Calculated properties

Compound, Space group, Functional, Theoretical band-gap energy [eV], lab value
half-Heusler TiIrSb, -, MGGAC, 1.13, optical gap = 2.4 eV (diffuse reflectance)
Y6RuCl10, P-1, r2SCAN+rVV10, 0.34, -